r2SCAN+U predicts that Ni₅O₆ (C2/m) (remark: without LO-TO splitting) has a highest Γ-point phonon frequency of 567 cm⁻¹.

r2SCAN meta-GGA predicts that ClGdMoO₄ (C2/m) (remark: without LO-TO splitting) has a highest Γ-point phonon frequency of 963 cm⁻¹.

PET-OMAD-S (machine-learned potential) predicts that Ge3Al5 (Cmmm) (remark: without LO-TO splitting) has a highest Γ-point phonon frequency of 270 cm⁻¹.

DFT (PBEsol) predicts that ordered AgCl₀.₅I₀.₅ (P3m1) (remark: without LO-TO splitting) has a highest Γ-point phonon frequency of 187 cm⁻¹.

r2SCAN+U gives CaMnO₆Te (P3̄1c) (remark: without LO-TO splitting) a highest Γ-point phonon frequency of 721 cm⁻¹.

HSE06 hybrid DFT gives Ba₂Hg (I4/mmm) (remark: without LO-TO splitting) a highest Γ-point phonon frequency of 84 cm⁻¹.

rVV10 gives spinel CdCr2O4 (Fd-3m) (remark: without LO-TO splitting) a highest Γ-point phonon frequency of 648 cm⁻¹. When CdCr2O4 (Fd-3m) is measured, the highest zone-centre phonon is 647 cm⁻¹ (cubic spinel, single crystal, 290 K, Raman scattering).

r2SCAN meta-GGA predicts that BCa₃O₃Sb (P6₃/mmc) (remark: without LO-TO splitting) has a highest Γ-point phonon frequency of 1274 cm⁻¹.

HSE06 hybrid DFT predicts that AuB₄Ba₂Pt₂Rh (C222) (remark: without LO-TO splitting) has a highest Γ-point phonon frequency of 597 cm⁻¹.

r2SCAN meta-GGA predicts that BaGd2O4 (Fd-3m) (remark: without LO-TO splitting) has a highest Γ-point phonon frequency of 545 cm⁻¹.

rigid-ion Morse (force field) predicts that ordered Mg₀.₆Zn₀.₄O (C2/m) ((010) biaxial strain, ε = -1.5%) (remark: without LO-TO splitting) has a highest Γ-point phonon frequency of 687 cm⁻¹.

r2SCAN meta-GGA gives AsGaInSb (Pmc2₁) (remark: without LO-TO splitting) a highest Γ-point phonon frequency of 228 cm⁻¹.

DFT (PBEsol) gives CrV₃ (Immm) (remark: without LO-TO splitting) a highest Γ-point phonon frequency of 301 cm⁻¹.

r2SCAN meta-GGA gives Au₂CdMg₅Pt₄ (I4/mmm) (remark: without LO-TO splitting) a highest Γ-point phonon frequency of 315 cm⁻¹.

PET-OMat-S (machine-learned potential) gives Co₄NiPd (P3m1) (remark: without LO-TO splitting) a highest Γ-point phonon frequency of 281 cm⁻¹.

DFT (PBEsol) gives Fe₂MnTi₃ (P4/mmm) (pressurized to 8 GPa) (remark: without LO-TO splitting) a highest Γ-point phonon frequency of 388 cm⁻¹.